First-principles data

formula, symmetry, system, functional, Sommerfeld coefficient [mJ/(mol K²)], experimental value
Ir4Co, -, "(0001) film, about 11 Å thick ({111} on the underlying cubic axes), with Rh for the outermost Ir", PBEsol+DMFT, 37.610, -
CoAl5, P-3m1, -, PBEsol+DMFT, 11.040, -
rhombohedral BaLa2Fe, R3m, -, PBEsol+DMFT, 14.840, -
rhombohedral Mg2NiGaO6, R3, (0001)-plane biaxial strain: -1%, PBEsol+DMFT, 10.77, -
orthorhombic Rh2Ni, Pmmn, -, PBEsol+DMFT, 21.186, -
Hf2Nb2C3N, Pmmm, -, PBEsol+DMFT, 4.544, -
tetragonal BaSrCaTcO6, I-4, -, PBEsol+DMFT, 31.00, -
rhombohedral Co4ZnSi3, R3, -, PBEsol+DMFT, 28.400, -
orthorhombic Sr2CuO3, Immm, -, PBEsol+DMFT, 2.712, -
tetragonal Ta4FeP, P4/mcc, (001)-plane biaxial strain: +2.4%, PBEsol+DMFT, 15.108, -
TiTaGe, I4/mmm, -, PBEsol+DMFT, 4.248, -
A15 Ti3Ir, Pm-3n, -, PBEsol+DMFT, 17.200, "Sommerfeld coefficient 22.48 mJ/(mol K²) (from the heat capacity, on a polycrystal)"
monoclinic VWO5, C2/c, -, PBEsol+DMFT, 13.300, -
SrCo2Ge2, I4/mmm, on the lattice of SrRu2Ge2, PBEsol+DMFT, 25.235, -
3R-NbS2, R3m, sheared by +2.25% between the [11-20] and [1-100] axes, PBEsol+DMFT, 7.536, "NbS2 (P63/mmc): Sommerfeld coefficient 18.39 mJ/(mol K²) (below 10 K, from the heat capacity, on a polycrystal)"
orthorhombic V3PtB4, Pmmm, (001)-plane biaxial strain: +1.5%, PBEsol+DMFT, 21.200, -